First-principles data

Task: estimate the r2SCAN meta-GGA result for HfNb2Mn intermetallic [No. 71].
Answer: magnitude of e²qQ/h at the Nb site 25.9 MHz, frequency of the uppermost Nb NQR line 4.16 MHz, electric field gradient V_zz at Mn 0.96 ×10²¹ V/m², EFG asymmetry (Mn) 0.17, magnitude of e²qQ/h at the Mn site 7.65 MHz and frequency of the uppermost Mn NQR line 2.28 MHz

Task: estimate the DFT (PBEsol) result for barium iron selenide (BaFe2Se4) [No. 87] (remark: not the ground state).
Answer: lattice parameter a 7.764 Å, unit-cell parameter c 5.177 Å, mass density 6.012 g/cm^3, average distance from each atom to its closest neighbor 2.408 Å, shortest Se–X distance (X in the first shell) 2.247 Å and longest Se bond length in the first coordination shell 2.247 Å
Experiment gives it a = 8.015, c = 5.494 Å (295 K, powder X-ray diffraction).

Task: estimate the HSE06+SOC result for p-type carriers in MgCdSeS [No. 156].
Answer: Seebeck coefficient S at T = 300 K and doping concentration 1e+18 cm⁻³ 474 uV/K, Seebeck coefficient S at T = 300 K and doping concentration 1e+19 cm⁻³ 281 uV/K, Seebeck coefficient S at T = 300 K and doping concentration 1e+20 cm⁻³ 117 uV/K and Seebeck coefficient S at T = 300 K and doping concentration 1e+21 cm⁻³ 44 uV/K

Q: What does BEEF-vdW give for mercury telluride (HgTe) [No. 216] ((001) biaxial strain, ε = -4.5%)?
A: The minimum optical phonon frequency ω_min at the Γ point (imaginary modes negative) is 94.00 cm⁻¹.

Q: What does r2SCAN+rVV10 give for YNiGa3Ge [I4mm]?
A: The shear modulus of elasticity is 47 GPa and the Young's modulus E is 121 GPa.

Q: What does r2SCAN meta-GGA give for a (001) slab of YGa6 intermetallic [No. 125] (half a plane of Y termination above Ga)?
A: The shift of the outer Y atoms toward the vacuum, relative to the slab midplane is -0.24 Å.

Task: estimate the r2SCAN meta-GGA result for Fe4Pt2Pd3 [C2/m].
Answer: net magnetic moment μ 1.60 Bohr magnetons per atom

Task: estimate the r2SCAN+U shifted to the HSE06 gap result for yttrium aluminum chromium oxide (Y2AlCrO6) [No. 14].
Answer: refractive index n (λ → ∞) 1.98, ion-clamped dielectric constant 3.94, refractive index at a wavelength of 589 nm 2.01, long-wavelength refractive-index anisotropy 0.025, birefringence at 589 nm 0.027 and reciprocal dispersive power 48

Task: estimate the r2SCAN meta-GGA result for BaCaPBr [No. 166].
Answer: bulk modulus B 24 GPa

Task: estimate the r2SCAN+rVV10 result for cesium protactinium chloride (Cs2PaCl7) [No. 15].
Answer: ΔH_f -2.31 eV per atom

Task: estimate the DFT-LDA result for a (001) slab of zirconium sulfide (Zr5S2) [No. 15] (thickness t = 6.4 Å) (remark: doubtful: it includes the strain energy of another functional's geometry).
Answer: γ_surf 1.84 J m-2

Q: What does r2SCAN meta-GGA give for Y4IrGa3 intermetallic [No. 25]?
A: The resistivity–mean free path product along the worst axis is 73.8 ×10⁻¹⁶ Ω m².

Q: What does DFT (PBEsol) give for barium iridium oxide (BaIr2O6) [No. 162]?
A: The average DOS within approximately ±0.2 eV of the Fermi level is 0.691 states/eV per atom.

Q: What does r2SCAN meta-GGA give for YNi6Al6 [Immm]?
A: The elastic modulus c11 is 292 GPa, the elastic modulus c12 is 73.8 GPa, the elastic modulus c13 is 81.3 GPa, the elastic modulus c22 is 332 GPa, the elastic modulus c23 is 62.0 GPa and the elastic modulus c33 is 306 GPa.

Q: What does r2SCAN meta-GGA give for NdSiBO5 [No. 144]?
A: The conduction-band effective mass is 2.40 m₀.

Task: estimate the r2SCAN meta-GGA result for the 119Sn Mössbauer effect in Ag8Sn3 intermetallic [No. 12].
Answer: average Mössbauer isomer shift (IS) referenced to CaSnO3 or SnO2 2.22 mm/s

Q: What does r2SCAN meta-GGA give for the (010) surface of MgTiN2 [Pmc21]?
A: The r2SCAN energy change on adsorption of H2 without dissociation is -0.11 eV.

Task: estimate the r2SCAN+D3(BJ) result for ZrS2 [R-3m] (at 0.5 GPa).
Answer: minimum optical phonon frequency ω_min at the Γ point (imaginary modes negative) 163.3 cm⁻¹

Task: estimate the r2SCAN meta-GGA result for KNa2BO3 [No. 59].
Answer: slope of E_g versus pressure 101 meV/GPa, calculated dE_g/d ln V -5.42 eV, calculated direct band gap deformation potential ∂E_g,dir/∂ln V -5.98 eV and bulk modulus under hydrostatic loading 53.8 GPa

Task: estimate the r2SCAN meta-GGA result for HfCoPdZn [F-43m].
Answer: slope of ln(magnetic moment) vs. ln(volume) 1.09 and bulk modulus under hydrostatic loading 157 GPa

Q: What does r2SCAN meta-GGA give for BaGa4O7 [Pm]?
A: The calculated smallest direct gap is 3.46 eV.

Task: estimate the r2SCAN meta-GGA result for Cu2V2O7 [Fdd2].
Answer: ΔH_f -1.88 eV per atom

Q: What does r2SCAN meta-GGA give for ordered Sn0.5Ge0.5S2 [No. 82] ((100) in-plane biaxial strain of +4.5%, no out-of-plane cell relaxation)?
A: The elastic strain energy is 16.52 meV atom⁻¹ and the ⟨σ_∥⟩ (tension positive) is 2.020 GPa.

Task: estimate the r2SCAN meta-GGA result for Rb2Pd2US4 [C2/m].
Answer: net magnetic moment μ 0.00 Bohr magnetons per atom

Q: What does r2SCAN+rVV10 with HSE06 band edges give for a copper interstitial in α-MoO3 (remark: further charges may be stable)?
A: The no-phonon line energy for hole trapping by the defect in charge state +1 is 1.85 eV, the Franck–Condon shift for hole capture at charge +1 is 0.85 eV, the average vibrational quantum for hole capture by a center of charge +1 is 60 meV, the ΔE_b (classical, nonradiative hole capture, q = +1) is 0.30 eV, the emission peak energy for radiative hole capture in charge state +1 is 1.01 eV and the emission linewidth at 300 K for hole capture by the +1 charge state is 0.59 eV.

Task: estimate the r2SCAN meta-GGA result for Hf3Ir2Zn intermetallic [No. 65].
Answer: Hf 5d contribution to N(E_F) in states per eV per Hf atom 0.66, Ir 5d contribution to N(E_F) in states per eV per Ir atom 0.59 and Zn 3d contribution to N(E_F) in states per eV per Zn atom 0.008

Task: estimate the r2SCAN meta-GGA result for lead niobium oxide (PbNb6O16) [No. 38].
Answer: lattice parameter a 3.861 Å, b 10.39 Å, unit-cell parameter c 14.90 Å, mass density 5.669 g/cm^3 and average distance from each atom to its closest neighbor 1.964 Å

Q: What does r2SCAN+U give for niobium vanadium oxide (Nb3V3O8) [No. 31]?
A: The calculated smallest direct gap is 0.97 eV.

Task: estimate the r2SCAN meta-GGA result for Ta2V4C3P3 [No. 15].
Answer: ΔH_f -0.79 eV per atom

Q: What does r2SCAN meta-GGA give for Sr2LaRh intermetallic [No. 129]?
A: The ⟨q_Bader⟩(Sr) is 0.22 e, the ⟨q_Bader⟩(La) is 1.24 e and the ⟨q_Bader⟩(Rh) is -1.69 e.

Task: estimate the r2SCAN meta-GGA result for cesium yttrium bromide (CsY2Br7) [No. 65].
Answer: atomic volume 36.4 Å3/atom

Q: What does r2SCAN+U give for SrCo3(CO3)4 [No. 146]?
A: The net magnetic moment μ is 0.15 Bohr magnetons per atom.